PET-OMAD-S (machine-learned potential) predicts that fluorite-type strontium dichloride (Fm3̄m) (pressurized to 1 GPa) has a Voigt–Reuss–Hill shear modulus of 15.82 GPa, a Young's modulus (Voigt–Reuss–Hill average) of 42.15 GPa, a c11 of 77.73 GPa, a c12 of 23.82 GPa, a c44 of 10.91 GPa and a Hill-averaged Poisson ratio of 0.332. Experimentally, SrCl2 (Fm-3m) at ambient pressure has a C12 of 16.4 GPa (195 K, ultrasonic pulse echo) and a C44 of 9.72 GPa (195 K, ultrasonic pulse echo). Experimentally, SrCl2 (fluorite, Fm-3m) at ambient pressure has a shear modulus of 14.41 GPa (298 K, Hill average of single-crystal constants, Brillouin scattering elastic constants), a C11 of 68 GPa (single crystal, 300 K, ultrasonic) and a Poisson's ratio of 0.328 (300 K, Hill average from single-crystal constants, resonance). PET-OMAD-S (machine-learned potential) gives Mg4Ni3AgSb4 (P-43m) a Voigt–Reuss–Hill shear modulus of 40.14 GPa, a Young's modulus (Voigt–Reuss–Hill average) of 103.2 GPa, a maximum zone-centre vibrational frequency of the computational cell of 262.8 1/cm, an excess enthalpy over a mechanical mixture of F4̄3m MgNiSb and F4̄3m MgAgSb of 5.783 meV atom⁻¹, a Hill-averaged Poisson ratio of 0.285 and a longitudinal sound velocity vl (polycrystalline) of 4.611 km s⁻¹. PET-OMat-S (machine-learned potential) predicts that half-Heusler ScNiSb has a Voigt–Reuss–Hill shear modulus of 68.22 GPa, a Young's modulus (Voigt–Reuss–Hill average) of 168.0 GPa, a c11 of 198.6 GPa, a c12 of 56.98 GPa, a c44 of 66.54 GPa and a Hill-averaged Poisson ratio of 0.231. PET-MAD-S 1.6 (machine-learned potential) predicts that ordered Cs₀.₂₅K₀.₇₅F (Pm3̄m) has a Voigt–Reuss–Hill shear modulus of 17.23 GPa, a Young's modulus (Voigt–Reuss–Hill average) of 43.96 GPa, a maximum zone-centre vibrational frequency of the computational cell of 260.3 1/cm, an excess enthalpy over a mechanical mixture of Fm3̄m CsF and Fm3̄m KF of 57.34 meV atom⁻¹, a Hill-averaged Poisson ratio of 0.275 and a longitudinal sound velocity vl (polycrystalline) of 4.191 km s⁻¹. PET-MAD-S 1.6 (machine-learned potential) predicts that Cu3Ir (Pm-3m) has a Voigt–Reuss–Hill shear modulus of 75.41 GPa, a Young's modulus (Voigt–Reuss–Hill average) of 199.9 GPa, a maximum zone-centre vibrational frequency of the computational cell of 244.7 1/cm, an enthalpy of mixing ΔH_mix with respect to pure Fm3̄m iridium and Fm3̄m copper of 65.61 meV atom⁻¹, a Hill-averaged Poisson ratio of 0.326 and a longitudinal sound velocity vl (polycrystalline) of 4.732 km s⁻¹. PET-OMAD-S (machine-learned potential) predicts that Rb₆TeSe₂ (Immm) has a Voigt–Reuss–Hill shear modulus of 6.05 GPa, a Young's modulus (Voigt–Reuss–Hill average) of 15.83 GPa, a maximum zone-centre vibrational frequency of the computational cell of 99.16 1/cm, an excess enthalpy over a mechanical mixture of Fm3̄m Rb₂Se and Fm3̄m Rb₂Te of 4.765 meV atom⁻¹, a Hill-averaged Poisson ratio of 0.308 and a longitudinal sound velocity vl (polycrystalline) of 2.568 km s⁻¹. PET-OMat-S (machine-learned potential) gives HfPtSi (F4̄3m) a Voigt–Reuss–Hill shear modulus of 74.35 GPa, a Young's modulus (Voigt–Reuss–Hill average) of 195.8 GPa, a c11 of 261.2 GPa, a c12 of 136.4 GPa, a c44 of 83.59 GPa and a Hill-averaged Poisson ratio of 0.317. PET-OMat-S (machine-learned potential) predicts that TiNiGe half-Heusler has a Voigt–Reuss–Hill shear modulus of 78.35 GPa, a Young's modulus (Voigt–Reuss–Hill average) of 199.2 GPa, a c11 of 238.5 GPa, a c12 of 98.51 GPa, a c44 of 84.47 GPa and a Hill-averaged Poisson ratio of 0.271.